ordered Zr0.5Ti0.5Ga (Pmmm) was studied in r2SCAN, where its unscreened free-carrier plasma energy ħω_p equals 4.39 eV, its minimum Drude plasma frequency over polarization directions equals 3.80 eV, its first (lowest) plasmon energy equals 16.38 eV, its solar absorptance α_s (opaque) equals 44 %, its fraction of daylight transmitted by a 10-nm-thick film equals 26 % and its width of the hyperbolic frequency range equals 0.00 eV.
Y3NTe3 (P21/c) was studied in r2SCAN+rVV10 shifted to the HSE06 gap, where its theoretical excess of the optical onset over the energy gap equals 0.37 eV, its direct absorption edge (α = 10 μm⁻¹) equals 2.50 eV, its α at 589 nm (direct transitions only) equals 0.31 per μm and its ideal solar cell efficiency η (thickness L = 0.5 μm, direct absorption) equals 16.7 %.
Within r2SCAN, a (102)-oriented surface of HfRb2O3 (P21) is found to have a specific surface energy of 0.54 J/m².
SnRb4O4 (P-1) was studied in r2SCAN, where its elastic constant C11 equals 57.2 GPa, its elastic constant C12 equals 22.6 GPa, its elastic constant C13 equals 25.2 GPa, its elastic constant C22 equals 53.6 GPa, its elastic constant C23 equals 28.8 GPa and its elastic constant C33 equals 46.5 GPa.
WTmSr2O6 (C2/m) was studied in r2SCAN+U, where its VB1–VB2 splitting in the spin channel of the VBM equals 2.34 eV.
Within r2SCAN+rVV10, GaBa2Sb2 (C2/m) is found to have an interband ε_2 averaged over 800–2500 nm of 6.3.
Within r2SCAN, Zr2Se3 (C2/m) is found to have a R at λ = 450 nm of 25 %, a R at λ = 550 nm of 21 %, a R at λ = 633 nm of 29 % and a R at λ = 650 nm of 31 %.
Within r2SCAN, InPdNi2Sc4 (R-3m) is found to have a Sc 3d projected DOS at the Fermi level (states/eV per Sc atom) of 0.57, a Ni 3d projected DOS at the Fermi level (states/eV per Ni atom) of 0.43, a Pd 4d projected DOS at the Fermi level (states/eV per Pd atom) of 0.17, an In 5s projected DOS at the Fermi level (states/eV per In atom) of 0.024 and an In 5p projected DOS at the Fermi level (states/eV per In atom) of 0.23.
Within r2SCAN, SrAg4As2 (R-3m) is found to have a unit cell dimension a of 4.576 angstrom, a lattice parameter c of 24.30 angstrom, a D_calc of 7.560 g/cm³ and a mean nearest-neighbor separation of 2.766 angstrom. Experiment gives it a = 4.556 Å (single crystal, single-crystal X-ray diffraction).
Within PBEsol, PbTlAuPd (P3m1) is found to have a bulk modulus B_0 of 80 GPa.
Within r2SCAN+rVV10, SnI2 (C2/m) (remark: without LO-TO splitting) is found to have a highest-frequency Γ mode without LO–TO splitting of 135 cm-1.
A Se substitutional on Te (Se_{Te}) in BiAlCdTe (R3m) (substituted fraction x = 1/7) was studied in PBE0, where its theoretical largest gap near E_F equals 1.165 eV and its theoretical highest occupied to lowest unoccupied eigenvalue gap equals 1.165 eV.